Calculated properties

At the PBE level, HfTaGa6 (Fm-3m) (no spin) shows a D_calc of 9.57 g/cm³, a cohesive energy per atom of 3.94 eV/atom and an electronic density of states at the Fermi level N(E_F) of 0.58 per eV per atom. According to PBE, Y3Fe3Bi4 (Fdd2) has a lattice parameter a of 13.90 angstrom, a b of 14.04 angstrom and a length of lattice vector c of 9.897 angstrom. At the r²SCAN+rVV10 level, MgCuGe (Pnma) shows a D_calc of 5.61 g/cm³, an energy above the convex hull of competing phases of 28 meV per atom, a cohesive energy per atom of 3.51 eV/atom and an electronic density of states at the Fermi level N(E_F) of 0.30 per eV per atom. According to r²SCAN+rVV10, Nb3P2Te2 (R-3m) has a V/N of 20.7 Å³ per atom. According to r²SCAN+rVV10, NaAlS2 (Pna21) has a D_calc of 2.13 g/cm³, an energy above the convex hull of competing phases of 14 meV per atom and a cohesive energy per atom of 4.16 eV/atom. At the PBEsol level, Tl substituting for Hg in MnHg2S3 (I-4m2) (1 in 8) (remark: doubtful) shows a net spin magnetic moment per cell of 0.050 μB and a maximum atom-resolved spin moment of 3.767 μB. According to r²SCAN+rVV10, CsNb6I11 (P6_322) has a maximal altermagnetic spin-splitting energy of 0.05 eV, an average AM spin splitting of 0.007 eV and a stabilization energy of the best altermagnetic state over the best non-altermagnetic state of 0.2 meV per magnetic atom. According to r2SCAN, Rh3Pb2Sn (P6/mmm) has a calculated energy band gap of 0.00 eV. At the RPBE level, Os(0001) with a lattice strain of +1.5% (250 °C, 10000 Pa) shows an E_exch with layer 2 (minimum) of 0.00 eV, a barrier for the reaction of atomic oxygen with atomic hydrogen of 1.67 eV and an activation barrier for OH + H of 0.84 eV. At the vdW-DF-cx level, cubic strontium fluoride (-0.75% biaxial strain in the (110) plane) shows a V/N of 15.9 Å³ per atom. In the lab, unstrained SrF2 (Fm-3m) shows a volume of 16.26 Å³/atom (diffraction). According to PBEsol, Cu2VO3(PO4) (Cm) has a frontier d-electron bandwidth W of 1.00 eV, a magnitude of the largest tight-binding hopping matrix element of the frontier d bands of 0.156 eV and an energy spread of the frontier d-orbital levels of 0.00 eV. At the r²SCAN+rVV10 level, Hg2AuTe2I (C2) shows a D_calc of 6.81 g/cm³, an energy above the convex hull of competing phases of 122 meV per atom and a cohesive energy per atom of 2.05 eV/atom. According to r2SCAN, ZrV2H5 (R3) has a D_calc of 5.42 g/cm³, an energy above the convex hull of competing phases of 59 meV per atom, a cohesive energy per atom of 3.68 eV/atom and an electronic density of states at the Fermi level N(E_F) of 0.42 per eV per atom. According to r2SCAN, ThPtSi (I4_1md) has a D_calc of 11.80 g/cm³, an energy above the convex hull of competing phases of -59 meV per atom, a cohesive energy per atom of 6.69 eV/atom and an electronic density of states at the Fermi level N(E_F) of 0.71 per eV per atom. At the r2SCAN level, K2CdO2 (Ibam) shows a D_calc of 3.83 g/cm³, an energy above the convex hull of competing phases of 26 meV per atom and a cohesive energy per atom of 2.96 eV/atom. According to r²SCAN+U, FeTiO3(OH) (Pc) has a K_0 of 175 GPa. According to r²SCAN+rVV10, chromium tetraphosphide (C2/c) has a D_calc of 3.80 g/cm³ and a cohesive energy per atom of 3.92 eV/atom. According to PBEsol, BiNbTe4 (Imma) (+1% biaxial strain in the (010) plane) has an energy difference ΔE with respect to the unstrained lattice of 0.803 meV per atom and a mean biaxial stress (tension positive) of 0.419 GPa. At the r²SCAN+D3(BJ) level, magnesium silicide (Fm-3m) shows a V/N of 20.7 Å³ per atom. In experiments on it, the volume is 21.22 Å³/atom (diffraction). According to r²SCAN, harmonic, LuPdSn (P-62m) (element: Sn) has a lowest zone-centre optical mode frequency calculated with r2SCAN (negative if imaginary) of 79 cm⁻¹, a highest zone-centre mode frequency from r²SCAN, neglecting LO–TO splitting of 183 cm⁻¹, a minimum r2SCAN phonon frequency at cell-doubling zone-boundary points (negative if imaginary) of 17 cm⁻¹, a r2SCAN imaginary soft-mode frequency (most negative value, 0 if none) of 0 cm⁻¹, a highest r2SCAN phonon frequency of 199 cm⁻¹ and a phonon DOS centroid (r2SCAN) of 112 cm⁻¹. According to LDA, BaSn (Cmcm) has a mean density of states in a window of roughly ±0.2 eV centred on E_F of 0.370 states/eV per atom and a Fermi velocity averaged over the Fermi surface of 3.993 10⁵ m/s. According to PBEsol, ordered Ga0.5Al0.5P (P3m1) has a stiffness matrix element C33 of 180.7 GPa, a stiffness matrix element C44 of 38.64 GPa, a Hill-averaged Poisson ratio of 0.267, a Vickers hardness H_V from an empirical formula of 7.231 GPa, a polycrystalline longitudinal sound velocity of 6.800 km/s and an isotropic aggregate V_S of 3.837 km/s. At the PBE level, L12 Pt3Ga (Pm-3m) shows a D_calc of 17.75 g/cm³, an energy above the convex hull of competing phases of 15 meV per atom, a cohesive energy per atom of 5.24 eV/atom and an electronic density of states at the Fermi level N(E_F) of 0.74 per eV per atom. At the PBEsol level, vacancy-ordered double perovskite cesium hexachlorostannate shows a frequency of the lowest Γ-point optical mode (negative values denote imaginary frequencies) of 46.31 cm⁻¹. According to r2SCAN, KHg2 (Imma) has a lowest of the three principal plasma energies of 3.85 eV, a solar absorptivity of a planar surface of 50 %, a plasmonic figure of merit −ε′/ε″ at 555 nm of 0.00, a power reflection coefficient at 555 nm of 22 %, a visible light transmission (VLT) at 10 nm film thickness of 57 % and a reflectance difference between polarizations at 555 nm of 30 points. At the r²SCAN+D4 level, aluminum oxyfluoride (Pmmn) shows a D_calc of 3.50 g/cm³ and an energy above the convex hull of competing phases of 74 meV per atom. At the anisotropic Eliashberg theory in PBEsol level, Zr2Be (I4/mcm) shows a superconducting transition temperature from anisotropic Eliashberg theory of 8.6 K. According to PBE, a 2D sheet of tin selenide has a frequency of the lowest Γ-point optical mode (negative values denote imaginary frequencies) of 46.89 cm⁻¹. According to r2SCAN, Ba2MnFeO6 (P4/mmm) (+2% biaxial strain in the (001) plane) has a calculated energy band gap of 0.00 eV. According to PET-OMat-S (machine-learned potential), TiSi2C3 (I-4m2) (+3% biaxial strain in the (001) plane) has a V/N of 11.8 Å³ per atom. At the r2SCAN level, Ni9Bi (I4/mmm) (remark: the magnetic order is undecided) shows a largest atomic magnetic moment of 0.86 μB, a μ_0M_s of 0.54 T, a magnitude of the spin polarization at the Fermi level of 65 % and an energy advantage of parallel spin alignment over the best alternative arrangement of 0.0 meV per magnetic atom. According to PBEsol, ordered Sc0.6Al0.4N (100) (C2/m) (4.4 Å film) has a WF of 3.38 eV.